DFT results

wurtzite GaN, +2.25% [11-20]/[1-100] shear strain | mBJ | calculated smallest direct gap 3.063 eV; vs experiment: unstrained GaN (hexagonal, P63mc): band gap 3.45 eV
Ag₂SiO₃ (P2₁/c) | DFT-HSE06 | calculated smallest direct gap 1.850 eV
ZnO (F-43m), -1.2% uniaxial strain along [001] | DFT-r2SCAN | calculated smallest direct gap 1.101 eV; vs experiment: unstrained ZnO (zinc blende, F-43m): band gap 3.27 eV
LiScC (F-43m), +1% uniaxial strain parallel to [111] | PBE0 | calculated smallest direct gap 2.345 eV
delafossite CuGaO₂ | DD-PBE0 | calculated smallest direct gap 3.780 eV; vs experiment: CuGaO2 (Pna21): band gap 1.47 eV (powder, diffuse reflectance absorption edge)
zinc-blende MgTe | mTASK | calculated smallest direct gap 5.314 eV; vs experiment: band gap 3.6 eV
cubic AlP, biaxial ε∥ = -1.6%, (111) plane | DFT (LDA) | calculated smallest direct gap 3.260 eV; vs experiment: unstrained AlP (zincblende, F-43m): smallest direct gap 3.63 eV (at zone centre, extrapolated to 0 K)
Ca₂MoO₅ (C2), 3 GPa | SCAN | calculated smallest direct gap 3.500 eV
vacancy-ordered double perovskite Cs₂TeI₆ | r²SCAN50 | calculated smallest direct gap 4.122 eV
CsLiTeCl₆ (P312), (11-20) surface plane, 6.6 Å thin film | HSE03 | calculated smallest direct gap 2.447 eV
C₁₅H₁₀O₂ (P-1), 1.5 GPa | GW (G0W0 from PBEsol) | calculated smallest direct gap 3.300 eV
Sr₂ZnSe₂F₂ (P-4m2) | RS-DDH | calculated smallest direct gap 3.653 eV
Sr3PbO4 (Amm2) | DFT (LDA) | calculated smallest direct gap 1.772 eV
3C-SiC (F-43m), +1% biaxial strain in the (111) plane | GW (G0W0 from PBE) | calculated smallest direct gap 5.513 eV; vs experiment: unstrained SiC (3C, F-43m): smallest direct gap 6.0 eV (298 K)
ordered K₀.₅Na₀.₅CuSe (P-3m1), biaxial ε∥ = -2%, (0001) plane | r²SCANh | calculated smallest direct gap 1.216 eV
SnBrI (Pnma) | DD-RSH-CAM | calculated smallest direct gap 3.259 eV